Crystal, Space group, System, Method, Remark, Result, experiment
MgRuIrSn, Imm2, -, PBEsol+DMFT, -, electronic specific heat coefficient Cel/T 3.112 mJ/(mol K²), -
BaLaAlO4, P212121, -, DFT (r2SCAN), -, "constant-volume heat capacity (Cv, 50 K) 30.8 J/(mol K); constant-volume heat capacity (Cv, 100 K) 71.4 J/(mol K); constant-volume heat capacity (Cv, 200 K) 115.5 J/(mol K); constant-volume heat capacity (Cv, 298 K) 138.6 J/(mol K); constant-volume heat capacity (Cv, 600 K) 163.1 J/(mol K); constant-volume heat capacity (Cv, 1000 K) 170.1 J/(mol K)", -
Mg3Pd2Ag3, P-62m, -, DFT (r2SCAN), -, energy above the hull (EAH) 69 meV per atom; crystal binding energy relative to isolated atoms 3.10 eV per atom; D(EF) 0.32 per eV per atom; band-structure Sommerfeld coefficient γ_band 6.00 mJ/(mol K²); calculated density 7.37 g/cm3, -
Rb3LiU2Te6, C2/m, -, r2SCAN+rVV10, -, energy above the hull (EAH) 12 meV per atom; crystal binding energy relative to isolated atoms 3.78 eV per atom; D(EF) 0.21 per eV per atom; band-structure Sommerfeld coefficient γ_band 6.0 mJ/(mol K²); calculated density 5.62 g/cm3; ΔEf with SOC -1.200 eV per atom, -
Ru3IrO8, Immm, -, DFT (r2SCAN), -, energy above the hull (EAH) 0.0 meV per atom; crystal binding energy relative to isolated atoms 5.20 eV per atom; D(EF) 0.39 per eV per atom; band-structure Sommerfeld coefficient γ_band 11.0 mJ/(mol K²); calculated density 8.22 g/cm3; ΔEf with SOC -1.149 eV per atom, -
NiCu15, P-6m2, -, PBEsol+DMFT, -, electronic specific heat coefficient Cel/T 22.53 mJ/(mol K²), -
CuNi3O6, Cmmm, -, r2SCAN+U, -, energy above the hull (EAH) 146 meV per atom; D(EF) 0.29 per eV per atom; band-structure Sommerfeld coefficient γ_band 6.9 mJ/(mol K²); calculated density 5.88 g/cm3, -
Ca2VO4Cl, Pbcm, -, DFT (r2SCAN), -, vibrational entropy at 50 K 11.2 J/(mol K); vibrational entropy at 100 K 48.0 J/(mol K); vibrational entropy at 200 K 123.2 J/(mol K); vibrational entropy at 298 K 181.6 J/(mol K); vibrational entropy at 600 K 302.4 J/(mol K); vibrational entropy at 1000 K 399.2 J/(mol K), -
RhAuSn4, Pbam, -, DFT (r2SCAN), -, energy above the hull (EAH) 90 meV per atom; crystal binding energy relative to isolated atoms 3.81 eV per atom; D(EF) 0.32 per eV per atom; band-structure Sommerfeld coefficient γ_band 4.56 mJ/(mol K²); calculated density 9.59 g/cm3; ΔEf with SOC -0.166 eV per atom, -
CoAu2Ga2, P3m1, -, PBEsol+DMFT, -, electronic specific heat coefficient Cel/T 11.715 mJ/(mol K²), -
TiAg, P4/mmm, -, PBEsol+DMFT, -, electronic specific heat coefficient Cel/T 8.904 mJ/(mol K²), -
CaRuO3, Cmcm, -, PET-OMAD-S (machine-learned potential), -, linear CTE α_avg (300 K) 9.232 10⁻⁶/K; mode-averaged Grüneisen parameter at room temperature 1.520; isobaric heat capacity Cp at room temperature 100.40 J/(mol K); absolute entropy at 298.15 K 94.80 J/(mol K), -
NbCo4Al5, P4/mmm, -, PBEsol+DMFT, -, electronic specific heat coefficient Cel/T 12.24 mJ/(mol K²), -
ZrCo12B6, R-3m, -, DFT (r2SCAN), -, energy above the hull (EAH) 91 meV per atom; crystal binding energy relative to isolated atoms 5.44 eV per atom; D(EF) 0.63 per eV per atom; band-structure Sommerfeld coefficient γ_band 28.3 mJ/(mol K²); calculated density 7.91 g/cm3, -
Ta6FeGa2, P-62m, -, PBEsol+DMFT, -, electronic specific heat coefficient Cel/T 11.556 mJ/(mol K²), -
Cs3TlPu2Cl9, C2/m, -, r2SCAN+rVV10, -, energy above the hull (EAH) 73 meV per atom; crystal binding energy relative to isolated atoms 3.83 eV per atom; D(EF) 0.46 per eV per atom; band-structure Sommerfeld coefficient γ_band 16.2 mJ/(mol K²); calculated density 4.34 g/cm3; ΔEf with SOC -2.195 eV per atom, -
Cr3GeC2, P63/mmc, -, DFT (r2SCAN), -, energy above the hull (EAH) 15 meV per atom; crystal binding energy relative to isolated atoms 4.95 eV per atom; D(EF) 0.65 per eV per atom; band-structure Sommerfeld coefficient γ_band 9.12 mJ/(mol K²); calculated density 6.41 g/cm3, -
La2Pt4CuP3, P-4m2, -, DFT (r2SCAN), -, energy above the hull (EAH) 99 meV per atom; crystal binding energy relative to isolated atoms 5.51 eV per atom; D(EF) 0.43 per eV per atom; band-structure Sommerfeld coefficient γ_band 10.1 mJ/(mol K²); calculated density 11.26 g/cm3; ΔEf with SOC -1.029 eV per atom, -
AsP2, C2/m, -, r2SCAN+rVV10, -, energy above the hull (EAH) 123 meV per atom; crystal binding energy relative to isolated atoms 3.26 eV per atom; D(EF) 0.11 per eV per atom; band-structure Sommerfeld coefficient γ_band 0.78 mJ/(mol K²); calculated density 3.28 g/cm3, -
BiCuZrS4, Imma, -, DFT (r2SCAN), -, "constant-volume heat capacity (Cv, 50 K) 50.4 J/(mol K); constant-volume heat capacity (Cv, 100 K) 104.3 J/(mol K); constant-volume heat capacity (Cv, 200 K) 149.1 J/(mol K); constant-volume heat capacity (Cv, 298 K) 161.7 J/(mol K); constant-volume heat capacity (Cv, 600 K) 171.5 J/(mol K); constant-volume heat capacity (Cv, 1000 K) 173.6 J/(mol K)", -
RuB, Immm, -, PBEsol+DMFT, -, electronic specific heat coefficient Cel/T 1.592 mJ/(mol K²), -
Ni2PdSn, P4/mmm, -, PET-OMAD-S (machine-learned potential), -, linear CTE α_avg (300 K) 13.24 10⁻⁶/K; mode-averaged Grüneisen parameter at room temperature 2.334; isobaric heat capacity Cp at room temperature 97.48 J/(mol K); absolute entropy at 298.15 K 135.92 J/(mol K), -
Sc4SnTe3, I4/mmm, -, r2SCAN+rVV10, -, energy above the hull (EAH) 39 meV per atom; crystal binding energy relative to isolated atoms 4.67 eV per atom; D(EF) 0.50 per eV per atom; band-structure Sommerfeld coefficient γ_band 9.44 mJ/(mol K²); calculated density 5.61 g/cm3; ΔEf with SOC -1.190 eV per atom, -
AgAu5Sn, C2/c, -, DFT (r2SCAN), -, energy above the hull (EAH) 67 meV per atom; crystal binding energy relative to isolated atoms 3.33 eV per atom; D(EF) 0.25 per eV per atom; band-structure Sommerfeld coefficient γ_band 4.13 mJ/(mol K²); calculated density 15.21 g/cm3; ΔEf with SOC -0.001 eV per atom, -
NbSi, Cmcm, temperature: 20, "self-consistent phonons (a learned potential corrected by r2SCAN, on DFT's structure as the potential relaxed it when warm)", -, "vibrational entropy at 20 K by SCPH in a potential corrected to r2SCAN 0 J/(mol K); onset temperature of phonon stability (SCPH, ML potential corrected to r²SCAN) 0.0 K", -
YAgCr2O8, I-4, -, DFT (r2SCAN), -, "constant-volume heat capacity (Cv, 50 K) 44 J/(mol K); constant-volume heat capacity (Cv, 100 K) 108 J/(mol K); constant-volume heat capacity (Cv, 200 K) 182 J/(mol K); constant-volume heat capacity (Cv, 298 K) 222 J/(mol K); constant-volume heat capacity (Cv, 600 K) 271 J/(mol K); constant-volume heat capacity (Cv, 1000 K) 288 J/(mol K)", -
Zr0.64Lu0.18La0.13Hf0.05O1.85 glass, -, -, r2SCAN+rVV10, a learned potential made the glass, lattice vibrational entropy at room temperature 2.49 k_B per atom; zero-point vibrational energy (ZPVE) 64.0 meV per atom, -
Sr3Y3MgSe8, R-3m, -, r2SCAN+rVV10, -, energy above the hull (EAH) 48 meV per atom; crystal binding energy relative to isolated atoms 4.95 eV per atom; D(EF) 0.21 per eV per atom; band-structure Sommerfeld coefficient γ_band 7.5 mJ/(mol K²); calculated density 4.74 g/cm3, -
alpha-strontium metasilicate (SrSiO3), C2/c, -, DFT (r2SCAN), -, equilibrium volume at room temperature 15.11 Å³/atom; theoretical density at a temperature of 300 K 3.60 g/cm3; static bulk modulus 78 GPa; B(0 K) 76 GPa; B(300 K) 74 GPa; isobaric heat capacity at room temperature 88.5 J/(mol K), "volume 14.87 Å³/atom (293 K, diffraction), density 3.65 g/cm³ (monoclinic), heat capacity 88.5 J/(mol K) (298 K); SrSiO3 (Pm-3m): bulk modulus 211 GPa (diamond-anvil cell P-V data)"
Sr2Rh6As5, I4/mmm, -, DFT (r2SCAN), -, energy above the hull (EAH) 1 meV per atom; crystal binding energy relative to isolated atoms 4.70 eV per atom; D(EF) 0.44 per eV per atom; band-structure Sommerfeld coefficient γ_band 13.7 mJ/(mol K²); calculated density 7.89 g/cm3, -
BiCrSe2, P21/m, -, r2SCAN+rVV10, -, energy above the hull (EAH) 17 meV per atom; crystal binding energy relative to isolated atoms 3.52 eV per atom; D(EF) 0.15 per eV per atom; band-structure Sommerfeld coefficient γ_band 1.36 mJ/(mol K²); calculated density 7.17 g/cm3; ΔEf with SOC -0.587 eV per atom, -
Sc2ZnGa8, P4/mmm, -, DFT (r2SCAN), -, energy above the hull (EAH) 65 meV per atom; crystal binding energy relative to isolated atoms 3.24 eV per atom; D(EF) 0.36 per eV per atom; band-structure Sommerfeld coefficient γ_band 9.2 mJ/(mol K²); calculated density 6.21 g/cm3, -